DFT results

r2SCAN+U gives NiCoScF7 in P21/c a highest magnetic moment on any atom of 2.62 μB, a saturation magnetization of 0.00 T and a FM stabilisation energy against the most favourable competing order of -9 meV per magnetic atom. r²SCAN predicts that triclinic Ni$_{2}$In$_{2}$O$_{7}$ in P$\bar{1}$ has a highest magnetic moment on any atom of 1.87 μB, a saturation magnetization of 0.00 T and a FM stabilisation energy against the most favourable competing order of -30 meV per magnetic atom. r²SCAN predicts that hexagonal Sc$_{2}$Co$_{12}$P$_{7}$ in P$\bar{6}$ has a highest magnetic moment on any atom of 1.19 μB, a saturation magnetization of 0.30 T, a Fermi-level spin polarization magnitude of 23 % and a FM stabilisation energy against the most favourable competing order of 18 meV per magnetic atom. PBEsol gives NiPd3Cu2 in P4/mmm (remark: the magnetic order is undecided) a highest magnetic moment on any atom of 0.80 μB, a saturation magnetization of 0.19 T, a Fermi-level spin polarization magnitude of 57 % and a FM stabilisation energy against the most favourable competing order of 0.0 meV per magnetic atom. r²SCAN predicts that tetragonal Mn$_{3}$Co$_{4}$Ge in I4/mmm has a highest magnetic moment on any atom of 3.32 μB and a saturation magnetization of 1.91 T. r2SCAN+U gives LaTiO3 in R-3c a highest magnetic moment on any atom of 0.63 μB, a saturation magnetization of 0.00 T and a FM stabilisation energy against the most favourable competing order of -10.8 meV per magnetic atom. When LaTiO3 (orthorhombic perovskite, GdFeO3-type, Pnma) is measured, the ordered moment is 0.57 μB (for Ti, neutron powder diffraction). When LaTiO3 (phase not stated) is measured, the saturation moment per atom is 0.0014 μB (4.2 K, weak ferromagnet). r²SCAN gives rhombohedral Sc$_{2}$HfN in R$\bar{3}$m (remark: the magnetic order is undecided) a highest magnetic moment on any atom of 0.07 μB, a saturation magnetization of 0.08 T, a Fermi-level spin polarization magnitude of 14 % and a FM stabilisation energy against the most favourable competing order of 2 meV per magnetic atom. r²SCAN gives zircon-type GdVO$_{4}$ a highest magnetic moment on any atom of 6.88 μB, a saturation magnetization of 0.00 T and a FM stabilisation energy against the most favourable competing order of -1 meV per magnetic atom. r²SCAN predicts that rhombohedral Y$_{6}$SbO$_{12}$ in R$\bar{3}$ has a highest magnetic moment on any atom of 0.16 μB, a saturation magnetization of 0.05 T, a Fermi-level spin polarization magnitude of 100 % and a FM stabilisation energy against the most favourable competing order of 14 meV per magnetic atom. r²SCAN predicts that rhombohedral Al$_{2}$TiV$_{3}$O$_{8}$ in R$\bar{3}$m (remark: the magnetic order is undecided) has a highest magnetic moment on any atom of 1.93 μB, a saturation magnetization of 0.13 T, a Fermi-level spin polarization magnitude of 47 % and a FM stabilisation energy against the most favourable competing order of -107 meV per magnetic atom. r²SCAN gives Y12Mn5C15 in P-62m a highest magnetic moment on any atom of 1.75 μB, a saturation magnetization of 0.06 T, a Fermi-level spin polarization magnitude of 31 % and a FM stabilisation energy against the most favourable competing order of 11 meV per magnetic atom. r²SCAN predicts that orthorhombic WNi$_{5}$Cu$_{3}$ in Amm2 (remark: the magnetic order is undecided) has a highest magnetic moment on any atom of 0.48 μB, a saturation magnetization of 0.06 T, a Fermi-level spin polarization magnitude of 6 % and a FM stabilisation energy against the most favourable competing order of 0.0 meV per magnetic atom.